Calculated properties

* PdSb₂S₄ in P2₁/c, no. 14: r2SCAN+rVV10 enthalpy of formation -0.36 eV atom⁻¹
* MnOsAl in P4/nmm, -2% uniaxial strain along [100]: optB88-vdW DOS near E_F (about ±0.2 eV) 0.847 states/eV per atom
* Ir₂Sr₃Ge₄ in C2/m, no. 12: r2SCAN enthalpy of formation -0.66 eV atom⁻¹
* Al₃CoRu₂ in P3̄m1, no. 164: r2SCAN enthalpy of formation -0.67 eV atom⁻¹
* HfWSi2C4 in P3m1, P3m1 order with 30% unlike pairs: PBEsol enthalpy of formation 0.14 eV atom⁻¹
* CuAu-ordered In₀.₅Al₀.₅As, point defect Fe(In), growth conditions giving the lowest defect formation energy: r2SCAN+rVV10 with HSE06 band edges formation energy at the VBM for charge state +2 1.95 eV, formation energy at the VBM for charge state +1 1.36 eV, formation energy at the VBM for charge state 0 1.05 eV, formation energy at the VBM for charge state -1 1.90 eV, formation energy at the VBM for charge state -2 3.82 eV
* InN in P-6m2: HSE06 DOS near E_F (about ±0.2 eV) 0.055 states/eV per atom
* ferric oxide (Fe₂O₃) in R3̄, no. 148: r2SCAN+U G-modulus 85 GPa, tensile modulus 219 GPa [experimental value: Fe2O3 (R-3c): Young's modulus = 228 GPa (298 K); Fe2O3 (hematite, R-3c): shear modulus = 91 GPa (298 K)]
* barium zinc niobate (Ba₃ZnNb₂O₉) in P3̄m1, no. 164, point defect Hᵢ, growth conditions giving the lowest defect formation energy: r2SCAN with HSE06 band edges defect formation energy at mid-gap 0.42 eV
* ZrSc₂N₃ in Immm, no. 71: r2SCAN+rVV10 enthalpy of formation -2.22 eV atom⁻¹
* β-CdP2 in P43212, P vacancy, site 8b at 0.02 0.02 0.63: r2SCAN with HSE06 band edges (remark: further charges may be stable) donor level (+/0) above E_v 0.84 eV, donor ionization energy (+/0) 1.30 eV, acceptor ionization energy (0/-) 1.10 eV, acceptor level (0/-) below E_c 1.04 eV
* scandium bromide (ScBr₃) in P6₃/m, no. 176: r2SCAN volume per atom 34.9 Å3/atom
* PtPdSe₄ in P2/m, no. 10: r2SCAN+rVV10 real part ε_1 of the complex permittivity for 633 nm light 3.0, ε″(633 nm) 26
* MgRbSb in P4/nmm, no. 129, at 0.5 GPa: DD-PBE0 calculated bandgap energy 1.85 eV
* Al₂NbTi₉ in P4/mmm, no. 123: r2SCAN ε″ (interband, 0.5 eV) 109, ε″ (interband, 0.75 eV) 62, ε″ (interband, 1 eV) 46, ε″ (interband, 1.25 eV) 38, ε″ (interband, 1.5 eV) 30, ε″ (interband, 2 eV) 21
* C₂₀H₁₃F₃N₂O₂ in P1̄, no. 2: r2SCAN+rVV10 volume per atom 9.9 Å3/atom